Simulation summary

At the r2SCAN meta-GGA level, ZrRh2Au (P4/mmm) shows a Rh–Au nearest-neighbor distance of 2.80 Å and a Zr–Rh nearest-neighbor distance of 2.80 Å.
At the r2SCAN meta-GGA level, Mg2Mn3VS8 (C2/m) shows a hydrostatic pressure coefficient of the energy gap of -20.9 meV/GPa, a calculated band gap volume deformation potential of 1.52 eV, a calculated hydrostatic deformation potential of the lowest direct gap (dE/d ln V) of 1.07 eV, a normalized volume derivative of the magnetic moment, (V/M)(dM/dV) of 0.36 and an incompressibility K of 72.5 GPa.
According to mBEEF, Mo substituting for Si in Hf3Si2 (P4/mbm) (1 in 12) (remark: doubtful: it includes the strain energy of another functional's geometry) has a substitution energy of 3.21 eV.
According to GGA-PBEsol, Pd3Ag3Sn2 (P-6m2) has an elastic tensor component C33 of 216.2 GPa, an elastic tensor component C44 of 34.56 GPa, a Poisson's ratio (Hill) of 0.380, a polycrystalline longitudinal sound velocity of 4.132 km/s, a speed of sound (shear waves, polycrystal) of 1.818 km/s and a Debye temperature from elastic wave velocities of 238.8 K.
According to GGA-PBEsol, Cd2Al8As7PS2 (Pm) has a cell volume per atom of 22.9 Å^3/atom.
At the r2SCAN+rVV10 level, tin-119 Mössbauer spectra of Sn4S5 (I4/m) shows a Sn Mössbauer isomer shift with respect to CaSnO3 or SnO2 of 3.15 mm/s, a Sn quadrupole splitting of -0.28 mm/s, a principal component of the electric field gradient at the tin site of 3.18 ×10²¹ V/m² and a quadrupole asymmetry parameter for tin of 0.62.
At the r2SCAN+rVV10 level, C12H9ClMnN8 (P-1) shows a K/G of 2.86, a longitudinal wave velocity of 3.15 km/s, a transverse sound velocity of 1.54 km/s, an average sound velocity of 1.73 km/s, a Debye temperature θD of 231 K and a theoretical minimum κL of 0.70 W/(m K).
According to r2SCAN with HSE06 band edges, a N atom occupying a Se lattice site (NSe) in PdSe (P42/mbc) (site 8g at 0.4 0.9 0.25, in the growth that favours it most) has a defect formation energy at the valence band maximum (q = +1) of 3.24 eV, a defect formation energy at the valence band maximum (q = 0) of 3.77 eV and a defect formation energy at the valence band maximum (q = -1) of 4.43 eV.
At the GGA-PBEsol level, Cd3SSe2 (I-4m2) shows a cell volume per atom of 26.9 Å^3/atom.
According to r2SCAN meta-GGA, the BaScO3(100) surface (Pm-3m) (top layer BaO, then ScO2) has an E_vac − EF of 4.20 eV.
According to r2SCAN meta-GGA, delafossite ScCuO2 (R-3m) has a unit-cell edge length a of 3.216 Å and a unit-cell edge length c of 17.03 Å. When ScCuO2 (R-3m) is measured, a = 3.22, c = 17.1 Å (3-layer polytype, powder).
According to r2SCAN meta-GGA, Na2Sn(C2O4)2 (C2/c) has an E above hull of 88 meV per atom, an E_coh per atom of 5.36 eV atom⁻¹, a crystal density of 3.00 g/cc and a formation energy with SOC of -1.453 eV atom⁻¹.